{"formula": "SbAs", "sg": "R3m, no. 160", "expt.": "a = 4.066, c = 10.889 Å (single crystal, 295 K, single-crystal X-ray diffraction)", "xc": "r2SCAN", "unit-cell parameter a [Å]": 4.060, "c lattice constant [Å]": 11.230}